First-principles data

Al4BSb5 (space group No. 8) / HSE06 hybrid DFT / aggregate compressional wave velocity VP 4.997 km s⁻¹ / transverse elastic wave velocity in the polycrystal 2.899 km s⁻¹ / elastic-constant Debye temperature TD 320.1 K
CdRh2Al (space group Fm-3m) / PET-OMAD-S (machine-learned potential) / aggregate compressional wave velocity VP 5.264 km s⁻¹ / transverse elastic wave velocity in the polycrystal 2.630 km s⁻¹ / elastic-constant Debye temperature TD 359.4 K
AlCuZr (space group No. 74) / HSE06 hybrid DFT / aggregate compressional wave velocity VP 6.070 km s⁻¹ / transverse elastic wave velocity in the polycrystal 3.588 km s⁻¹ / elastic-constant Debye temperature TD 465.6 K
MnMo2V (space group No. 216) / MACE-MPA-0 (machine-learned potential) / aggregate compressional wave velocity VP 6.405 km s⁻¹ / transverse elastic wave velocity in the polycrystal 3.198 km s⁻¹ / elastic-constant Debye temperature TD 442.9 K
FrNbS3SeTl2 (space group No. 8) / DFT (PBEsol) / aggregate compressional wave velocity VP 1.920 km s⁻¹ / transverse elastic wave velocity in the polycrystal 1.080 km s⁻¹ / elastic-constant Debye temperature TD 113.2 K
Al3As3BP (space group No. 8) / GFN1-xTB (tight binding) / aggregate compressional wave velocity VP 5.913 km s⁻¹ / transverse elastic wave velocity in the polycrystal 3.172 km s⁻¹ / elastic-constant Debye temperature TD 394.4 K
CaLa2AgAu5 (space group Amm2) / DFT (PBEsol) / aggregate compressional wave velocity VP 2.846 km s⁻¹ / transverse elastic wave velocity in the polycrystal 1.143 km s⁻¹ / elastic-constant Debye temperature TD 135.8 K
A15 Nb3Sb / PET-OMAD-S (machine-learned potential) / aggregate compressional wave velocity VP 5.467 km s⁻¹ / transverse elastic wave velocity in the polycrystal 2.995 km s⁻¹ / elastic-constant Debye temperature TD 379.5 K; vs measured: Debye temperature = 345 K (by calorimetry)
B4Ca2Fe4NO (space group No. 65) / DFT (PBEsol) / aggregate compressional wave velocity VP 7.637 km s⁻¹ / transverse elastic wave velocity in the polycrystal 3.899 km s⁻¹ / elastic-constant Debye temperature TD 596.8 K
GaIr2Mn (space group No. 225) / MACE-MPA-0 (machine-learned potential) / aggregate compressional wave velocity VP 4.664 km s⁻¹ / transverse elastic wave velocity in the polycrystal 2.118 km s⁻¹ / elastic-constant Debye temperature TD 294.5 K